Values from experiment

Measurements on H5C5SN3O (P21/c, Z = 4, 298 K, diffraction) yield a cell volume V of 699 Å³.

By experiment, one obtains for ErMn2Ge2 (ThCr2Si2 type, I4/mmm, 10 atoms per cell, powder, X-ray diffraction) a cell volume V of 170.4 Å³.

Measurements on Ni (fcc, Fm-3m, 4 atoms per cell, X-ray diffraction) yield a cell volume V of 44.36 Å³.

Measurements on RbPH3O4F (Pna21, 40 atoms per cell, diffraction) yield a cell volume V of 499.8 Å³.